Simulation summary

| compound | symmetry | case | method | volume [Å3/atom] | measured |
|---|---|---|---|---|---|
| MnPd2Au5 | Pbam | - | DFT-r2SCAN | 17 | - |
| Zr6ZnGa5 | Immm | - | DFT-r2SCAN | 19 | - |
| Sc2MoN | P4/mmm | - | DFT-r2SCAN | 15 | - |
| Co2NiPt3 | C2/m | - | DFT-r2SCAN | 13 | - |
| Ti5RuZn4 | P4/mmm | - | DFT-r2SCAN | 15 | - |
| NiAu5 | Cmmm | - | DFT-PBEsol | 16 | - |
| SnGe4Te5 | C2/m | - | SevenNet-l3i5 (machine-learned potential) | 28 | - |
| MnGeN2 (manganese germanium nitride) | I-42d | - | DFT-r2SCAN | 12 | - |
| YScZn | I4mm | - | DFT-r2SCAN | 23 | - |
| Pd2Cu3In3 | P-62m | - | DFT-r2SCAN | 17 | - |
| BaAu2P4 | Fddd | - | PET-MAD-S 1.6 (machine-learned potential) | 23 | volume 22.54 Å³/atom (293 K, diffraction) |
| Cs3Zn2CoF9 | R-3m | - | r²SCAN+U | 17 | - |
| Ag2CoGaF7 | Imma | - | r²SCAN+U | 13 | - |
| HfZr2N4 | I-42d | - | DFT-r2SCAN | 11 | - |
| MoSiC2 | P-4m2 | at 2.5 GPa | SevenNet-0 (machine-learned potential) | 11 | - |
| Sc2GeN | P63/mmc | - | DFT-r2SCAN | 15 | - |
| beta-NaFeO2-type lithium gallium disulfide | - | - | optB88-vdW | 20 | volume 19.90 Å³/atom (diffraction) |
| CsCa3Nb8O16 | P2/c | - | DFT-r2SCAN | 13 | - |
| CsInRuH6 | P312 | - | DFT-PBEsol | 14 | - |
| Co3Ni3Ge2Si4 | Pm | at 4 GPa | BEEF-vdW | 12 | - |
| TbCo4B4 | P42/nmc | - | DFT-r2SCAN | 10 | - |
| Y5Ag2Si2 | Cmce | - | DFT-r2SCAN | 25 | - |
| KNbWO6 | Ima2 | - | r²SCAN+U | 16 | - |
| Pb3SnS4 | P4/mmm | - | DFT-r2SCAN | 26 | - |
| BaSr5SPo3Te2 | Cm | - | DFT-PBEsol | 36 | - |
| YV3O9 | P21/m | - | DFT-HSE06 | 12 | - |
| Ce2Rh2Tl | P4/mbm | - | DFT-r2SCAN | 22 | - |
| SrPdNpSe3 | P21/m | - | r²SCAN+rVV10 | 26 | - |
| LiCu5I6 | P3m1 | - | r²SCAN+rVV10 | 27 | - |
| Ca4AgSnN2 | Amm2 | - | DFT-r2SCAN | 21 | - |
| C9H13ClN2O6 | P21 | - | r²SCAN+rVV10 | 10 | - |
| Ra3BaSrO(O2)4 | P4/nmm | - | DFT-r2SCAN | 18 | - |